DFT results

rutile GeO2 (space group P42/mnm); GW (G0W0 from PBE); theoretical smallest direct gap: 3.701 eV; vs lab value: band gap = 4.68 eV (rutile, 10 K, optical absorption)
Ti3V2CN4 (space group R3m), at 12 GPa; DFT-PBE; density of states within about 0.2 eV of the Fermi level: 0.465 states/eV per atom